cubic AgCd in Pm3̄m by PBEsol -> lattice constant a 3.307 Å, density 10.12 g/cm³, mean distance to the nearest neighbour 2.864 Å; vs lab value: a = 3.332 Å (β, CsCl type)
Ti2CGe MAX phase in P63/mmc, +1% biaxial strain in the (0001) plane by PBEsol -> lattice constant a 3.084 Å, lattice constant c 12.80 Å, density 5.683 g/cm³, mean distance to the nearest neighbour 2.266 Å, shortest distance from C to its first shell of neighbours 2.114 Å, longest distance from C to its first shell of neighbours 2.114 Å; vs lab value: unstrained Ti2CGe (P63/mmc): a = 3.079 Å (powder), density 5.68 g/cm³ (theoretical density from lattice parameters)